Simulation summary

Sr2Ga3Ge (Pmm2) / r2SCAN / elastic constant (C44): 32.8 GPa / elastic constant (C55): 55.3 GPa / elastic constant (C66): 32.9 GPa
Y6P3TeS2 (C2/m) / r2SCAN / elastic constant (C46): -8.5 GPa
Y5Pt2 (C2/c) / r2SCAN / elastic constant (C11): 77.8 GPa / elastic constant (C12): 51.3 GPa / elastic constant (C13): 47.6 GPa / elastic constant (C22): 97.2 GPa / elastic constant (C23): 54.6 GPa / elastic constant (C33): 104 GPa
NiSb2F12 (P-1) / r2SCAN+U+rVV10 / elastic constant (C11): 55.1 GPa / elastic constant (C12): 17.3 GPa / elastic constant (C13): 14.3 GPa / elastic constant (C22): 80.0 GPa / elastic constant (C23): 20.3 GPa / elastic constant (C33): 45.0 GPa
La2Ir4InGe3 (P-4m2) / r2SCAN / elastic constant (C11): 195 GPa / elastic constant (C12): 136 GPa / elastic constant (C13): 126 GPa / elastic constant (C33): 215 GPa / elastic constant (C44): 56.8 GPa / elastic constant (C66): 49.3 GPa
SrSc4O6 (Cmcm) / r2SCAN / elastic constant (C11): 306 GPa / elastic constant (C12): 103 GPa / elastic constant (C13): 88.6 GPa / elastic constant (C22): 270 GPa / elastic constant (C23): 109 GPa / elastic constant (C33): 256 GPa
tetragonal Zn4Au8Ba (I4/mmm, #139) / r2SCAN (remark: elastically unstable) / elastic constant (C11): 150 GPa / elastic constant (C12): 93.0 GPa / elastic constant (C13): 75.9 GPa / elastic constant (C33): 156 GPa / elastic constant (C44): -2.2 GPa / elastic constant (C66): 19.3 GPa
rhombohedral InBiS2 (R-3m, #166) / r2SCAN+rVV10 / elastic constant (C11): 85.2 GPa / elastic constant (C12): 25.5 GPa / elastic constant (C13): 32.0 GPa / elastic constant (C33): 44.7 GPa / elastic constant (C44): 33.8 GPa / elastic constant (C14): 18.6 GPa
tetragonal IrRhTi4 (P4/mmm, #123) / r2SCAN / elastic constant (C11): 329 GPa / elastic constant (C12): 114 GPa / elastic constant (C13): 128 GPa / elastic constant (C33): 261 GPa / elastic constant (C44): 113 GPa / elastic constant (C66): 95.6 GPa
monoclinic Fe2La2C3 (C2/m, #12) / r2SCAN / elastic constant (C11): 183 GPa / elastic constant (C12): 36.3 GPa / elastic constant (C13): 61.3 GPa / elastic constant (C22): 196 GPa / elastic constant (C23): 84.2 GPa / elastic constant (C33): 184 GPa
monoclinic TaZrMg2N4 (P2/m, #10) / r2SCAN / elastic constant (C46): -16.0 GPa
cubic gallium(III) nitride / r2SCAN / elastic constant (C11): 285 GPa / elastic constant (C12): 153 GPa / elastic constant (C44): 162 GPa; vs lab value: C11 285 GPa (4.7 K, picosecond acoustics); GaN (F-43m): C12 149 GPa (film, 515 nm, 295 K, surface Brillouin scattering), C44 157.7 GPa (film, 515 nm, 295 K, surface Brillouin scattering)
triclinic C12H13O9Rb (P-1, #2) / r2SCAN+rVV10 / elastic constant (C11): 34.5 GPa / elastic constant (C12): 17.0 GPa / elastic constant (C13): 15.0 GPa / elastic constant (C22): 86.4 GPa / elastic constant (C23): 12.5 GPa / elastic constant (C33): 36.7 GPa
monoclinic Co5Ba5O14 (C2, #5) / r2SCAN+U / elastic constant (C46): -0.2 GPa
trigonal Pd2YSrP2 (P-3m1, #164) / r2SCAN / elastic constant (C11): 191 GPa / elastic constant (C12): 105 GPa / elastic constant (C13): 47.1 GPa / elastic constant (C33): 135 GPa / elastic constant (C44): 39.0 GPa / elastic constant (C14): 1.0 GPa
Rb4Ge(P2S6)2 (C2/c) / r2SCAN+rVV10 / elastic constant (C46): 2.1 GPa
monoclinic PdGeO4 (C2/m, #12) / r2SCAN+rVV10 / elastic constant (C44): 151 GPa / elastic constant (C55): 32.0 GPa / elastic constant (C66): 19.2 GPa / elastic constant (C15): -4.9 GPa / elastic constant (C25): -10.0 GPa / elastic constant (C35): -67.8 GPa
trigonal Au2Y2GeSi (P3m1, #156) / r2SCAN / elastic constant (C11): 202 GPa / elastic constant (C12): 87.9 GPa / elastic constant (C13): 78.7 GPa / elastic constant (C33): 87.3 GPa / elastic constant (C44): 56.6 GPa / elastic constant (C14): 3.5 GPa
BaAg (Pnma) / r2SCAN / elastic constant (C11): 37.0 GPa / elastic constant (C12): 19.3 GPa / elastic constant (C13): 15.4 GPa / elastic constant (C22): 41.5 GPa / elastic constant (C23): 17.3 GPa / elastic constant (C33): 31.7 GPa
orthorhombic Al6Cu6Y (Immm, #71) / r2SCAN / elastic constant (C44): 70.9 GPa / elastic constant (C55): 85.6 GPa / elastic constant (C66): 80.8 GPa
hexagonal Ni7Gd3B2 (P63/mmc, #194) / r2SCAN / elastic constant (C11): 238 GPa / elastic constant (C12): 94.9 GPa / elastic constant (C13): 91.3 GPa / elastic constant (C33): 255 GPa / elastic constant (C44): 63.9 GPa
Sr3In4Pb (Cmcm) / r2SCAN / elastic constant (C11): 67.9 GPa / elastic constant (C12): 24.6 GPa / elastic constant (C13): 19.9 GPa / elastic constant (C22): 71.7 GPa / elastic constant (C23): 15.3 GPa / elastic constant (C33): 70.3 GPa
orthorhombic NiMg2O4 (Imma, #74) / r2SCAN+U / elastic constant (C44): 93.4 GPa / elastic constant (C55): 102 GPa / elastic constant (C66): 36.9 GPa
trigonal NiAs2O6 (P-31m, #162) / r2SCAN+U / elastic constant (C11): 406 GPa / elastic constant (C12): 165 GPa / elastic constant (C13): 75.5 GPa / elastic constant (C33): 229 GPa / elastic constant (C44): 70.3 GPa / elastic constant (C15): 0.0 GPa
tetragonal BiAlPt2Zr2 (I-42d, #122) / r2SCAN / elastic constant (C11): 208 GPa / elastic constant (C12): 101 GPa / elastic constant (C13): 97.2 GPa / elastic constant (C33): 207 GPa / elastic constant (C44): 67.5 GPa / elastic constant (C66): 66.7 GPa
orthorhombic PdZrGe (Pnma, #62) / r2SCAN / elastic constant (C11): 243 GPa / elastic constant (C12): 120 GPa / elastic constant (C13): 96.6 GPa / elastic constant (C22): 243 GPa / elastic constant (C23): 122 GPa / elastic constant (C33): 290 GPa
hexagonal Zn6Ca2Sr (P6/mmm, #191) / r2SCAN / elastic constant (C11): 81.4 GPa / elastic constant (C12): 41.7 GPa / elastic constant (C13): 31.0 GPa / elastic constant (C33): 44.8 GPa / elastic constant (C44): 23.2 GPa
monoclinic In4Se5S (C2/m, #12) / r2SCAN+rVV10 / elastic constant (C46): 0.6 GPa
rhombohedral BiAg4P10 (R3m, #160) / r2SCAN / elastic constant (C11): 85.7 GPa / elastic constant (C12): 42.3 GPa / elastic constant (C13): 38.3 GPa / elastic constant (C33): 137 GPa / elastic constant (C44): 28.8 GPa / elastic constant (C14): 11.2 GPa
tetragonal Cu2CoSc3 (P4/mmm, #123) / r2SCAN / elastic constant (C11): 160 GPa / elastic constant (C12): 60.5 GPa / elastic constant (C13): 67.1 GPa / elastic constant (C33): 160 GPa / elastic constant (C44): 52.2 GPa / elastic constant (C66): 53.7 GPa
orthorhombic PdTh (Pnma, #62) / r2SCAN / elastic constant (C44): 29.9 GPa / elastic constant (C55): 11.5 GPa / elastic constant (C66): 22.9 GPa
monoclinic RbVF4·2H2O (C2/c, #15) / r2SCAN+U / elastic constant (C11): 53.6 GPa / elastic constant (C12): 20.5 GPa / elastic constant (C13): 24.7 GPa / elastic constant (C22): 32.8 GPa / elastic constant (C23): 12.0 GPa / elastic constant (C33): 39.6 GPa